First-principles data

compound, symmetry, system, functional, result, expt.
orthorhombic InKSe, "Cmcm, No. 63", -, r2SCAN+rVV10, energy above the convex hull 0.0 meV/atom; cohesive energy per atom 3.07 eV/atom; ρ_calc 4.18 g/cc, -
hexagonal Mn3Sn, "P63/mmc, No. 194", -, RPBE, second-order elastic constant C33 126 GPa; second-order elastic constant C44 48.5 GPa; second-order elastic constant C66 55.0 GPa, "C33 = 165.3 GPa (hexagonal kagome, antiferromagnetic, single crystal, 300 K, resonant ultrasound spectroscopy), C44 = 52 GPa (hexagonal kagome, antiferromagnetic, single crystal, 300 K, resonant ultrasound spectroscopy), C66 = 50.8 GPa (hexagonal kagome, antiferromagnetic, single crystal, 300 K, resonant ultrasound spectroscopy)"
PaC2, I4/mmm, -, r²SCAN, carbon electric field gradient (Vzz) -3.47 ×10²¹ V/m²; quadrupole asymmetry parameter for carbon 0.00, -
NbCu2CoAl2, Pmma, -2% uniaxial strain along [010], r2SCAN+rVV10, average volume per atom 12.9 A^3/atom, -